Simulation summary

WTiC (R3m); DFT-PBE; electronic DOS in a window of about ±0.2 eV centered on the Fermi energy: 0.707 states/eV per atom; average electron speed at the Fermi level: 2.579 10⁵ m/s
Ti₃GaB₂ (R3m, no. 160); DFT-r2SCAN; crystal density: 5.06 g/cm^3; formation energy ΔEcp relative to the most competing phases: 131 meV atom⁻¹; cohesive energy of the solid: 5.55 eV per atom; DOS at EF: 0.52 per eV per atom
double perovskite Ca₂ScSbO₆; DFT-r2SCAN; bulk modulus: 163 GPa
VCl3 (R-3); r2SCAN+rVV10; largest local magnetic moment (spin contribution): 1.863 Bohr magnetons
NiF₃ (R3̄, no. 148); G0W0 from HSE06; minimum spin-conserving direct band gap (HSE06+G0W0): 3.23 eV; CBM spin splitting ΔE_CBM (G₀W₀/HSE06): 0.20 eV; HSE06+G0W0 band gap: 3.00 eV; VBM exchange splitting ΔEex (G₀W₀/HSE06): 0.67 eV
Li2MgCd3 (Cmmm); DFT-r2SCAN; heat of formation: -0.21 eV per atom
BeSiO3 (Cmce); G0W0 with the Bethe-Salpeter equation (from r2SCAN); calculated optical band gap (G0W0-BSE): 8.43 eV; G0W0-BSE energy of the first direct exciton: 8.43 eV; calculated excitonic binding energy entering the optical bandgap: 0.90 eV
B₄P₄N₄Se₃ (Cm, no. 8); DFT-r2SCAN; V/N: 22.2 A^3/atom
ScAlGaN3 (P3m1); DFT-PBEsol; lowest zone-center optical phonon frequency (negative if imaginary): 136.4 cm-1; orientationally averaged electronic relative permittivity εr,∞: 7.976; orientationally averaged refractive index in the long-wavelength limit: 2.824
Ru₃Mo (Pm3̄m, no. 221); CHGNet 0.3.0 (machine-learned potential); bulk modulus: 268 GPa
TiSiO₄ (I4̄m2, no. 119); DFT-PBE (remark: without LO-TO splitting); highest-frequency Γ mode without LO–TO splitting: 1045 cm-1
La2MnAs2Se (Pmmn), transition: Néel; r2SCAN linear response, mean field; Néel temperature in the mean-field approximation (linear response): 1005 K
NaMgAs (Pnma, no. 62); DD-RSH-CAM with spin-orbit coupling; calculated band gap: 2.09 eV
YSF (R3̄m, no. 166); PET-OMat-S (machine-learned potential); V/N: 19.8 A^3/atom; vs measured: YSF (P63/mmc): volume = 19.75 Å³/atom (diffraction)
BaPb₂TeO₆ (R3̄, no. 148); r2SCANh; net spin moment: 0.00 μB/atom
tetragonal TiH₂; DFT-PBEsol; bulk modulus: 151 GPa; vs measured: bulk modulus = 142 GPa (powder, synchrotron X-ray diffraction to 90 GPa)